Compound; Symmetry; System; Theory; Remark; Result; experiment
Sr2CoZr2O7; Cmcm, no. 63; -; r2SCAN+U; -; "theoretical density 4.78 g/cm3; energy relative to competing phases 128 meV atom⁻¹"; -
rhombohedral germanium(II) telluride; -; +1.6% equibiaxial strain in (11-20); DFT (PBE); -; calculated lowest direct band-gap energy E_dir 0.803 eV; -
zircon-type LuVO4; I41/amd; -; DFT (PBEsol); without LO-TO splitting; highest phonon wavenumber at q = 0 (without LO–TO splitting) 905 cm-1; highest zone-centre phonon = 899 cm⁻¹ (Raman)
rock-salt CaTe; Fm-3m; -2% biaxial strain in the (111) plane; DFT (PBEsol); -; "longitudinal sound velocity vl (polycrystalline) 4.193 km/s; shear sound speed (polycrystalline) 2.423 km/s; ΘD (elastic) 256.6 K"; -